Calculated properties

compound; space group; system; functional; remark; result; expt.
Pr4O4Se3; Amm2; -; r²SCAN; -; "largest electro-optic tensor element rij 8.45 pm/V; maximum electro-optic figure of merit n³r 262 pm/V; largest n³r divided by the dielectric constant along the field 22.6 pm/V"; -
ordered PbSe0.5Te0.5(110) slab; P2/m; 7.7-Å-thick slab; PBEsol; -; theoretical E_gap 0.76 eV; bulk PbSe0.5Te0.5 (alloy, Fm-3m): band gap 0.3 eV (300 K, optical gap)
NH4I phase III; -; -; r2SCAN+rVV10; -; "mean vibrational wavenumber of the N sublattice 591 cm-1; mean vibrational wavenumber of the H sublattice 1686 cm-1; mean vibrational wavenumber of the I sublattice 60 cm-1"; -
Ru5Ni2Pt; Cm; -; MACE-MPA-0 (machine-learned potential); -; "aggregate shear-wave velocity VS 3.288 km/s; Debye temperature ΘD from the average sound velocity 459.1 K"; -
crystalline Zr3HfN4 on amorphous Al2O3; -; -; r²SCAN; "a learned potential made the glass; this method failed its lab check"; effective work function 4.952 eV; -
TlPbVO5; C2/c; -; r²SCAN; -; "electron effective mass mn* (density of states) 1.1 m₀; CB effective density of states at 300 K 3.1e+19 cm^-3; energy separation between the two lowest conduction bands 1.52 eV; effective hole mass 2.0 m₀; m*_DOS,h 4.4 m₀; effective density of states at the valence band edge at 300 K 2.3e+20 cm^-3"; -
Sr5W3O14; Cc; -; r²SCAN; without LO-TO splitting; highest optical phonon frequency at Γ 954 cm-1; -
B19 TiPd(001) slab; Pmma; Ti termination above Pd; r²SCAN; -; electron work function 3.90 eV; -
LaMn3Ge2; P63/mmc; -; r²SCAN; -; "Ge quadrupolar coupling magnitude 11.8 MHz; highest-frequency Ge NQR line 1.97 MHz"; -
HoNiAl2; Cmcm; -; r²SCAN; -; "L* value 78; redness (a*) 0.00; CIE b* 1; CIELAB chroma 1"; -
C17H13FO2; P-1; -; r2SCAN+rVV10; -; "stiffness coefficient c11 19.1 GPa; stiffness coefficient c12 10.7 GPa; stiffness coefficient c13 10.4 GPa; stiffness coefficient c22 23.9 GPa; stiffness coefficient c23 14.6 GPa; stiffness coefficient c33 16.6 GPa"; -
ordered MoSe1.5S0.5; P3m1; N incorporated on the S sublattice (N_S); r2SCAN+rVV10 with HSE06 band edges; -; "unpaired electron count at charge 0 1; unpaired electron count at charge -1 0.00"; -
MgMnC2O6; R-3; -1% biaxial strain parallel to (10-10); PET-OMat-S (machine-learned potential); without LO-TO splitting; highest optical phonon frequency at Γ 1412 cm-1; -
BaSCl; C2/m; -; r²SCAN; -; "a-axis lattice constant 6.784 Å; unit-cell edge length b 6.674 Å; unit cell dimension c 8.018 Å; density ρ 3.820 g/cm3; average nearest-neighbor distance 2.735 Å; conventional unit cell angle β 101.1 degrees"; -
Sc8As4S3; C2/m; (010) surface, ending in Sc4As2S over Sc4As2S2; r²SCAN; -; electron work function 3.26 eV; -
TaV3Ga2C2(11-20) slab; P3m1; 7.4-Å-thick slab; r²SCAN; -; "average nearest-neighbor distance 2.145 Å; separation of the film's two opposite outermost atomic planes 6.078 Å; shortest nearest-neighbor distance 1.903 Å"; -
BaCu4Si2; Cmmm; -; r²SCAN; -; volume 17.9 Å3/atom; -
lindbergite (MnC2O4·2H2O); -; (20-1) surface plane, 2 H termination above O and MnC2O4, from the bulk band edges; HSE06; -; surface ionisation energy 5.36 eV; -
PrFeSi2; Cmcm; -; r²SCAN; metallic, and in good metals electrons carry most of the heat; "Pugh ratio (K/G) 1.45; longitudinal speed of sound 5.81 km/s; sound velocity vT (shear mode) 3.48 km/s; mean sound velocity vm 3.85 km/s; Debye temp. 437 K; minimum lattice thermal conductivity 1.0 W/mK"; -
MgSn(BO3)2; R-3; electrons; HSE06+SOC; -; "highest power factor normalised by the relaxation time at 300 K 3.8 ×10¹⁰ W/(m K² s); highest power factor normalised by the relaxation time at 600 K 11 ×10¹⁰ W/(m K² s); highest power factor normalised by the relaxation time at 900 K 19 ×10¹⁰ W/(m K² s)"; -
BaPt2Si2; C2/c; -; r²SCAN; -; "unscreened plasma energy of the conduction electrons 2.82 eV; smallest principal value of unscreened ħω_p 2.38 eV; energy of the lowest plasmon mode 12.97 eV; percentage of solar radiation absorbed by an opaque slab 52 %; visible transmittance T_vis at a film thickness of 10 nm 33 %; energy width ΔE of the hyperbolic window 0.00 eV"; -
B8 MnO; -; transition: Néel; HSE06 fit to orders; -; "mean-field Néel temperature T_N from HSE06 energy mapping 329 K; θCW (HSE06, fit to magnetic configurations) -888 K; magnon bandwidth W from a fit to HSE06 energies of magnetic configurations 59 meV; spin-wave velocity (HSE06, total-energy mapping) 24.2 km/s"; MnO (fcc, Fm-3m): Curie-Weiss temperature -610 K
Im-3m Nb(110) on 4H SiC(10-10); -; -; r2SCAN+rVV10 with HSE06 band edges; this method failed a lab check: a barrier's change between two metals on one substrate; "n-type barrier height 1.63 eV; p-type barrier height 1.51 eV"; -
KCd2InSe4; I-42m; -; r²SCAN; -; lowest ω_opt(Γ) (< 0 if imaginary) 40.80 cm-1; -